[r2SCAN+rVV10] RbPbYTe₃ [P2₁/m]: V/N = 39.0 Å^3/atom
[r2SCANh] HgSn(BO₃)₂ [R3̄]: V/N = 10.9 Å^3/atom
[r2SCAN+rVV10] C26H26F6N8O6Si [P-1]: V/N = 9.3 Å^3/atom
[r2SCAN] Hf₂ZrAlN [Cmcm]: V/N = 16.9 Å^3/atom
[r2SCAN+U] Ca₃Mo₂O₇ [Cc]: V/N = 12.7 Å^3/atom
[AM05+U] AgCuCdGeSe₄ [I4̄]: V/N = 24.3 Å^3/atom
[r2SCAN] Sc₆Ru₅Ir [Immm]: V/N = 16.3 Å^3/atom
[r2SCAN] MgV₂Se₄ [C2/m]: V/N = 20.6 Å^3/atom
[r2SCAN] Ba2Pt2Pd2P3 [I-4m2]: V/N = 20.3 Å^3/atom
[rVV10] InGaTe₂ [P3m1]: V/N = 34.3 Å^3/atom
[PBEsol] Ga (gallium) [R3̄m], -1.5% biaxial strain in the (0001) plane: V/N = 21.5 Å^3/atom [expt.: unstrained Ga (Cmcm): volume = 18.68 Å³/atom (257 K, diffraction)]
[PET-OMat-S (machine-learned potential)] RbUO₃Cl [P2₁/m]: V/N = 22.2 Å^3/atom [expt.: volume = 20.88 Å³/atom (296 K, diffraction)]
[MACE-MPA-0 (machine-learned potential)] FeSn2TaO8 [Immm] (remark: not the ground state): V/N = 12.1 Å^3/atom
[r2SCAN+U] AgNiCl₂F₃ [C2/c]: V/N = 16.8 Å^3/atom
[r2SCAN+rVV10] TlBaBr₃ [Cmcm]: V/N = 37.8 Å^3/atom
[r2SCANh] LiLa₃Ti₂O₉ [P2₁/c]: V/N = 12.1 Å^3/atom
[PET-OMat-S (machine-learned potential)] PdNi₆Au₂In₃ [P3m1]: V/N = 15.0 Å^3/atom
[r2SCAN] Ba₂HfIrO₆ [P6₃/mmc]: V/N = 14.1 Å^3/atom
[PBEsol] W₂IrCu [I4/mmm]: V/N = 14.2 Å^3/atom
[WC] Hg₂Mg₄SeTe₅ [P3m1]: V/N = 32.5 Å^3/atom
[r2SCAN] AgIn₃Sb₂Te₂ [P4̄m2], +1% biaxial strain in the (001) plane: V/N = 35.0 Å^3/atom
[HSE06] Heusler Ni₂CuSn, +2% uniaxial strain along [110]: V/N = 13.0 Å^3/atom [expt.: unstrained Ni2CuSn (Fm-3m): volume = 13.05 Å³/atom (diffraction)]
[r2SCAN+rVV10] Ti₂PtS₄Se₂ [P3m1]: V/N = 20.3 Å^3/atom
[PET-OMAD-S (machine-learned potential)] LaMoN3 [P21/m]: V/N = 16.9 Å^3/atom